At the r2SCAN+rVV10 level, CrVO4-type O$_4$PTi shows a site magnetic moment (max.) of 0.65 μ_B and a μ$_{0M}$ of 0.00 T.
At the DFT-PBEsol level, cubic O$_3$RuSr (at 6 GPa) (remark: not the ground state) shows a density of electronic states g(E) within roughly 0.2 eV on either side of the Fermi level of 0.643 states/eV per atom, a spin polarisation near the Fermi level of 9.20 % and a largest atomic spin magnetic moment of 0.809 μ_B. Measurements on O3RuSr (Pnma) find an ordered moment of 1.4 μB (for Ru, at a low temperature, by neutron diffraction, on a powder).
According to r2SCAN+rVV10, GeSe$_4$SnSr (Cc) has a calculated direct band gap of 1.71 eV.
At the DFT-r2SCAN level, BeOOsRu (Pmc2$_1$) shows a net spin moment of 0.00 Bohr magnetons per atom.
According to DFT-HSE06, CaCs$_2$F$_6$Ge (Fm-3m) has a calculated energy gap of 6.09 eV.
At the DFT-r2SCAN level, AlHo$_2$Ni$_2$ (Immm) (remark: 4f moments left out) shows a net spin moment of 0.00 Bohr magnetons per atom.
According to DFT-PBE, BaPbO3 (R3m) has a calculated energy gap of 0.00 eV.
According to DFT-r2SCAN, LuNi$_2$Si$_2$ (I4/mmm) has a mass density of 8.12 g cm⁻³, an energy relative to competing phases of -68 meV per atom, a cohesion energy of 5.44 eV/atom and a density of states at the Fermi level of 0.59 per eV per atom.
According to HSE06@PBE, cubic BiLi$_3$ has a calculated energy gap of 0.82 eV. Experiment gives it a band gap of 0.7 eV (thermal gap).
At the DFT-HSE06 level, LaNbO$_6$Ti (R3) shows a calculated direct band gap of 3.68 eV.
According to DFT-r2SCAN, Hg$_3$IrK (Pm-3m) has a net spin moment of 0.00 Bohr magnetons per atom.
At the PET-OMat-S (machine-learned potential) level, NiAg2In (P3m1) (remark: without LO-TO splitting) shows a highest optical phonon frequency at Γ of 223 cm^-1.
At the DFT-r2SCAN level, NaMoO3 (P63/mmc) shows a net spin moment of 0.00 Bohr magnetons per atom.
At the DFT-r2SCAN level, Be$_2$H$_3$Ni$_6$ (P4/mmm) shows a mean atomic volume of 7.5 Å³ per atom.
At the DFT-r2SCAN level, F$_6$Na$_3$Y (R3) shows a formation energy from the elements of -3.53 eV/atom.
According to DFT-PBEsol, AsMo$_2$P (P-6m2) has a Debye temperature derived from elastic moduli of 530.8 K.
At the DFT-PBE level, the (11-20) surface of SnGeSTe (R3m) (4.2 Å film) shows a surface ionization energy of 4.79 eV.
At the r2SCAN+rVV10 level, Cl$_2$O$_3$PoZn$_2$ (Pnma) shows a lowest optical phonon frequency ω$_{opt}$(Γ) of -32 cm^-1 and a maximum zone-center phonon frequency with LO-TO splitting of 710 cm^-1.
According to the RPA on formation and cohesion (on PBE's orbitals), Be2C (Fm-3m) has a ΔE$_f$^RPA of -0.36 eV/atom and an E$_{coh}$ (RPA) of 4.81 eV/atom. When it is measured, the formation enthalpy is -28 kcal/mol (298 K) and the cohesive energy is 5.12 eV per atom (cubic, atomization energy from thermochemical data at 298 K).
At the SCAN level, InN$_2$Sc (P4/mmm) (at 3 GPa) (remark: doubtful) shows a hole conductivity effective mass (directional harmonic mean) of 0.511 mₑ.
According to DFT-PBE, FeIr$_4$Ru$_3$ (Cmmm) has a mass density of 16.83 g cm⁻³, an energy relative to competing phases of 30 meV per atom, a cohesion energy of 6.85 eV/atom and a density of states at the Fermi level of 1.02 per eV per atom.
According to PET-MAD-S 1.6 (machine-learned potential), fluorite-type Cl$_2$Sr (Fm-3m) (-0.5% biaxial strain in the (110) plane) has an energy relative to the unstrained structure of 0.254 meV per atom and a ⟨σ$_∥$⟩ (tension positive) of -0.291 GPa.
At the DFT-PBEsol level, P$_2$SrZn$_2$ (P-3m1) shows a min. optical phonon freq. at Γ (imag. as negative) of 82.80 cm^-1, an orientation-averaged phonon thermal conductivity at 300 K of 8.708 W/(m·K), a 300 K lattice thermal conductivity (LTC) transverse to the c axis of 10.16 W/(m·K), a phonon thermal conductivity along the c-axis at 300 K of 5.805 W/(m·K) and an average κ$_L$ at 300 K (isotopically pure) of 9.217 W/(m·K).
At the r2SCAN+rVV10 level, F$_{12}$Hg$_3$K$_2$Sn$_2$ (C2/m) shows a net spin moment of 0.00 Bohr magnetons per atom.
According to a learned potential, harmonic, on a structure that the potential relaxed and DFT didn't, TaO(PO4) (Imm2) has a wavenumber of the lowest-lying q = 0 optical phonon computed with an ML potential (negative for an unstable mode) of 25 cm^-1, an ω$_{max}$(Γ) (MLIP, no LO-TO splitting) of 1128 cm^-1, a lowest cell-doubling zone-boundary phonon frequency (MLIP, imaginary modes shown as negative) of 66 cm^-1, a wavenumber of the largest imaginary mode from a machine-learned force field (written as negative, 0 if absent) of 0 cm^-1, a phonon ω$_{max}$ (MLIP) of 1271 cm^-1 and an average phonon frequency from a machine-learning interatomic potential of 497 cm^-1.
According to DFT (LDA), Ga2SbAs (P-4m2) (+3% biaxial strain in the (100) plane, other dimensions held) has an energy relative to the unstrained structure of 19.29 meV per atom and a ⟨σ$_∥$⟩ (tension positive) of 4.046 GPa.
At the DFT-r2SCAN level, Cr$_5$LiSe$_8$ (R3m) shows a formation energy from the elements of -0.82 eV/atom.
At the r2SCAN, from the optical spectrum level, CPV$_3$ (Cmcm) shows a Drude plasma frequency of 3.69 eV.
According to DFT-r2SCAN, C$_3$Fe$_2$Y$_3$ (I4/mmm) has a net spin moment of 0.00 Bohr magnetons per atom.
At the DFT-r2SCAN level, cotunnite NOTa shows an incompressibility of 316 GPa.
According to DFT-r2SCAN, hexagonal silver niobium selenide AgNbSe2 (P63/mmc) has a formation energy from the elements of -0.64 eV/atom.
At the DFT-r2SCAN level, As$_2$BeSi$_2$ (I-4m2) shows a formation energy from the elements of -0.22 eV/atom.